r2SCAN+D4 run on Ga₂Al₃BN₆ (R3, no. 146), neutral missing Al atom, 48-atom cell finished: calculated widest DOS gap near the Fermi level E_F = 2.352 eV, calculated gap between the highest occupied and lowest unoccupied levels = 0.849 eV
DFT-HSE06 run on Mg₃In₂Ge₃N₈ (P4̄, no. 81), Ge-site Sb (site 2 of 2), 1 in 6 finished: calculated widest DOS gap near the Fermi level E_F = 1.879 eV, calculated gap between the highest occupied and lowest unoccupied levels = 0.000 eV
DFT-HSE06 run on BaSr₃Sb₂O (I4mm, no. 107), O-site Cl, 1 in 5 finished: calculated widest DOS gap near the Fermi level E_F = 1.338 eV, calculated gap between the highest occupied and lowest unoccupied levels = 0.000 eV
DFT-r2SCAN run on Sn₃Si₃N₈ (C2, no. 5), neutral missing N atom (site 3 of 4), 28-atom cell finished: calculated widest DOS gap near the Fermi level E_F = 0.852 eV, calculated gap between the highest occupied and lowest unoccupied levels = 0.515 eV
DD-RSH-CAM run on CsNaC₂ (Pbcm, no. 57), C-site N (5-fold site), 1 in 16 finished: calculated widest DOS gap near the Fermi level E_F = 4.454 eV, calculated gap between the highest occupied and lowest unoccupied levels = 1.377 eV, net spin magnetisation per cell = 1 μ_B, max. atomic spin moment m_s = 0.092 μ_B
HSEsol run on ZrV₂O₇ (Pa3̄, no. 205), Zr-site Pd, 1 in 4 finished: calculated widest DOS gap near the Fermi level E_F = 3.033 eV, calculated gap between the highest occupied and lowest unoccupied levels = 3.033 eV [lab value: undoped ZrV2O7 (Pa-3): optical gap 2.05 eV (ceramic, 298 K, UV-vis absorption)]
TPSS run on B4PAs2Sb (Pmm2), neutral As-on-Sb antisite, 32-atom cell finished: calculated widest DOS gap near the Fermi level E_F = 0.675 eV, calculated gap between the highest occupied and lowest unoccupied levels = 0.675 eV
DFT-HSE06 run on 8H-ZnS, S-site F (site 3 of 4), 12.5% F finished: calculated widest DOS gap near the Fermi level E_F = 1.102 eV, calculated gap between the highest occupied and lowest unoccupied levels = 0.000 eV [lab value: undoped ZnS (8H, P63mc): band gap 3.83 eV]
HSE06+D3(BJ) run on TeSe₂ (C2, no. 5), Te-site Sb, 1 in 8 finished: calculated widest DOS gap near the Fermi level E_F = 0.339 eV, calculated gap between the highest occupied and lowest unoccupied levels = 0.000 eV
DFT-PBEsol run on ScIn2GaN4 (Cm) finished: calculated widest DOS gap near the Fermi level E_F = 1.079 eV, calculated gap between the highest occupied and lowest unoccupied levels = 1.079 eV
DFT-HSE06 run on thortveitite-type Sc₂Ge₂O₇, Ge-site Ni, 1 in 8 finished: calculated widest DOS gap near the Fermi level E_F = 2.543 eV, calculated gap between the highest occupied and lowest unoccupied levels = 2.543 eV, net spin magnetisation per cell = 4 μ_B, max. atomic spin moment m_s = 2.092 μ_B
DFT-r2SCAN run on In₂GaP₃ (R3, no. 146) finished: calculated widest DOS gap near the Fermi level E_F = 1.121 eV, calculated gap between the highest occupied and lowest unoccupied levels = 1.121 eV
DFT-HSE06 run on LaAlO₃ (Imma, no. 74) finished: calculated widest DOS gap near the Fermi level E_F = 5.218 eV, calculated gap between the highest occupied and lowest unoccupied levels = 5.218 eV [lab value: LaAlO3 (rhombohedral perovskite, R-3c): band gap 5.5 eV (single crystal, 300 K, VUV optical absorption)]
DFT-HSE06 run on Ti₂SnO₆ (P3̄1m, no. 162) finished: calculated widest DOS gap near the Fermi level E_F = 3.472 eV, calculated gap between the highest occupied and lowest unoccupied levels = 3.472 eV
DFT-r2SCAN run on Cs2PtF6 (P-3m1) finished: calculated widest DOS gap near the Fermi level E_F = 3.121 eV, calculated gap between the highest occupied and lowest unoccupied levels = 3.121 eV
MS-B86bl run on SnPtO₄, sheet finished: calculated widest DOS gap near the Fermi level E_F = 2.428 eV, calculated gap between the highest occupied and lowest unoccupied levels = 2.428 eV